Task: estimate the r²SCAN+rVV10 result for C15 ZrW₂(110) on tetragonal Si₃Ge(112) [diamond structure (110)] (remark: this method failed a lab check: work of separation).
Answer: interface separation energy 4.67 J/m^2

Q: What does r²SCAN with HSE06 band edges give for Ba vacancy in double perovskite Ba2YSbO6 (space group Fm-3m) (remark: further charges may be stable)?
A: The double acceptor level (-/2-) above E_v is 0.79 eV and the double acceptor level (-/2-) below E_c is 4.93 eV.

Task: estimate the r²SCAN result for orthorhombic CsSiH₅ (space group Imma, No. 74).
Answer: mean Cs Bader volume 37.0 Å^3, mean Si Bader volume 5.3 Å^3 and mean H Bader volume 11.6 Å^3

Task: estimate the HSE06 result for monoclinic Ca₂Ni₃O₈(110) surface (space group C2/m, No. 12) (O-terminated, with O and Ca beneath, from the bulk band edges).
Answer: E_vac − E_VBM 6.64 eV

Task: estimate the r²SCAN+U+rVV10 result for CsCdTiCl6 (space group C2).
Answer: principal component of the electric field gradient at the cesium site -6.33 ×10²¹ V/m², electric field gradient asymmetry η at the cesium nucleus 0.02, size of the Cs NMR quadrupolar coupling C_Q 0.525 MHz, highest nuclear quadrupole resonance frequency of cesium 0.113 MHz, principal component of the electric field gradient at the cadmium site 1.58 ×10²¹ V/m² and electric field gradient asymmetry η at the cadmium nucleus 0.64

Q: What does r²SCAN+U give for triclinic CoTi(PO₄)₂ (space group P1, No. 1)?
A: The energy offset ΔE to the next same-spin valence band is 0.21 eV and the E_VBM − E_VBM(opposite spin) is 0.83 eV.

Task: estimate the an estimate of Ce³⁺'s light (r²SCAN+U ΔSCF and a learned potential's force constants) result for cubic Rb₂LiLaH₆ (space group Fm3̄m, No. 225).
Answer: estimated Ce³⁺ Stokes shift 0.23 eV and estimated PL linewidth of each Ce(III) doublet component at room temperature 284 meV

Q: What does r²SCAN give for tetragonal Ba₂Pt₄AuIn₃ (space group P4̄m2, No. 115)?
A: The interband contribution to ε_2 at 3 eV is 8.9 and the interband contribution to ε_2 at 5 eV is 5.0.

Task: estimate the r²SCAN+rVV10 shifted to the HSE06 gap result for monoclinic Sr₂YAgSe₄ (space group P2/m, No. 10).
Answer: RI at 589 nm (vibration direction 34° from a) 2.56, refractive index n along [010] at λ = 589 nm 2.63 and refractive index at 589 nm at 15° to the c axis 2.65

Task: estimate the r²SCAN result for triclinic PdAuF₆ (space group P1̄, No. 2).
Answer: K/G 2.67, longitudinal acoustic velocity 2.88 km/s, shear-wave speed c_s 1.44 km/s, average sound velocity 1.62 km/s, Debye temperature θ_D 201 K and minimum phonon thermal conductivity 0.56 W/(m·K)

Q: What does r²SCAN give for GdScGe2O7 (space group C2)?
A: The formation energy is -2.77 eV/atom.

Experiment gives SmCuO2 (R-3m) a volume of 16.51 Å³/atom (diffraction).
Task: estimate the r²SCAN+U+rVV10 result for delafossite SmCuO₂.
Answer: mean atomic volume 16.4 Å^3/atom

Task: estimate the r²SCAN result for ThOs4P12 (space group Im-3).
Answer: theoretical minimum direct band gap 0.86 eV and theoretical E_g (with SOC) 0.51 eV

Task: estimate the r²SCAN result for monoclinic Mn₃Rh₂Se₈ (space group C2/m, No. 12).
Answer: largest sphere-integrated spin magnetic moment 4.32 μB

Task: estimate the r²SCAN result for rhombohedral Ba₃InRhO₆ (space group R3̄c, No. 167).
Answer: size of the O NMR quadrupolar coupling C_Q 4.02 MHz and highest nuclear quadrupole resonance frequency of oxygen 1.08 MHz

Task: estimate the r²SCAN result for LiMnSi (space group P4/nmm).
Answer: mean atomic volume 15.5 Å^3/atom